Simulation summary

With r2SCAN meta-GGA, we obtain for hexagonal Ru1 Sr1 Zn1 [P-6m2, no. 187] a phonon-limited basal-plane resistivity at 300 K of 26.93 μΩ-cm, a ρc (phonon-limited, 300 K) of 19.48 μΩ-cm, an electron-phonon coupling constant λ of 0.268 and an electronic mean free path ℓ at 300 K of 7.549 nm.
Calculations on hexagonal Ni2 Sb1 Sn1 [P-6m2, no. 187] with r2SCAN meta-GGA yield a phonon-limited basal-plane resistivity at 300 K of 6.346 μΩ-cm, a ρc (phonon-limited, 300 K) of 14.62 μΩ-cm, an electron-phonon coupling constant λ of 0.266 and an electronic mean free path ℓ at 300 K of 13.40 nm.
With GGA-PBEsol, we obtain for MAX-phase V2CGe (at 9 GPa) a phonon-limited basal-plane resistivity at 300 K of 18.82 μΩ-cm, a ρc (phonon-limited, 300 K) of 23.69 μΩ-cm, an electron-phonon coupling constant λ of 0.416 and an electronic mean free path ℓ at 300 K of 5.438 nm. Measurements on V2CGe (P63/mmc) at ambient pressure find a resistivity of 21 μΩ cm (295 K).
Calculations on Ti3C2Ge MAX phase (-0.8% biaxial strain in the (0001) plane) with r2SCAN meta-GGA yield a phonon-limited basal-plane resistivity at 300 K of 15.10 μΩ-cm, a ρc (phonon-limited, 300 K) of 21.38 μΩ-cm, an electron-phonon coupling constant λ of 0.286 and an electronic mean free path ℓ at 300 K of 10.06 nm. Experimentally, unstrained Ti3C2Ge (312 MAX phase, P63/mmc) has a resistivity of 28 μΩ cm (300 K). Experimentally, unstrained Ti3C2Ge (P63/mmc) has a resistivity of 28.6 μΩ cm (ceramic).